formula, symmetry, theory, remark, B0 [GPa], experimental value
Sc4Ni3Rh, Pmmm, r²SCAN, -, 124, -
RhPdSi (rhodium palladium silicide), F4̄3m, r²SCAN, -, 203, -
Cd₄SnSe₅ (cadmium tin selenide), I4/mmm, PBEsol, -, 67, -
SrAg₂FeF₈ (strontium silver iron fluoride), P2/m, r²SCAN+U, -, 42, -
VTi₃C₄ (vanadium titanium carbide), Cmmm, PET-OMat-S (machine-learned potential), -, 256, -
Ca₄Ir₇Sb₆ (calcium iridium antimonide), Im3̄m, r²SCAN, -, 131, -
In₂Cu₂SiS₆, Cc, r²SCAN, -, 48, -
Sc-Pt-Cu compound Sc₄Pt₅Cu, P4/mmm, r²SCAN, -, 160, -
TiCo8, I4/mmm, MEAM (force field), -, 194, -
zinc-blende MgSe, -, PBEsol, -, 48, "MgSe (Fm-3m): bulk modulus 62.8 GPa (powder, energy-dispersive X-ray diffraction under pressure)"
YSc₅Sb₆ (yttrium scandium antimonide), C2/m, r²SCAN+rVV10, -, 71, -
GaSc3N3As, P3m1, SevenNet-l3i5 (machine-learned potential), doubtful: it relaxed to a cell whose proportions differ from the given one's by over 8%, 111, -
Nb-Ru-Ir compound Nb₆RuIr, Pm3̄, PET-OMAD-S (machine-learned potential), -, 199, -
FeLa₄OS₆, Cm, r²SCAN, -, 69, -
Mo-Ni-Rh compound MoNi₂Rh, Pmm2, r²SCAN, -, 264, -
Sc-Zr-Rh compound ScZrRh₂, P4/mmm, r²SCAN, -, 162, -
Pd-Pt-Ag compound Pd₂Pt₉Ag, P4/mmm, r²SCAN, -, 239, -
FePt3O8, P63mc, r²SCAN, -, 126, -
Zr₃TaN₄ (zirconium tantalum nitride), R3̄m, r²SCAN, -, 283, -
La₂RhSi (lanthanum rhodium silicide), Amm2, r²SCAN, -, 66, -
Si₂OS₃, P3̄1m, r²SCAN+rVV10, -, 25, -
Ga₃PtScY₂Ge₂, Amm2, r²SCAN, -, 93, -
SrMgC₂O₆, R3̄, r²SCAN, -, 90, -
NbW4, C2/m, r²SCAN, -, 289, -
Sr₃P₂ (strontium phosphide), I4̄2d, r²SCAN+rVV10, -, 38, -
Sc₂GaTe (scandium gallium telluride), P6₃/mmc, r²SCAN+rVV10, -, 68, -
ZnNa₂Si₂O₆, C2/c, r²SCAN, -, 77, -
Y-Co-Ga compound YCo₂Ga₂, I4/mmm, PBEsol, -, 126, -
SrAlTaO₅ (strontium aluminum tantalum oxide), C2/c, r²SCAN, -, 129, -
Mg-Ag-Zn compound MgAg₆Zn₅, Immm, r²SCAN, -, 99, -
La-Mg-In compound La₂Mg₂In₃, Cmcm, r²SCAN, -, 52, -
TiNiGe (titanium nickel germanide), Pnma, r²SCAN, -, 172, -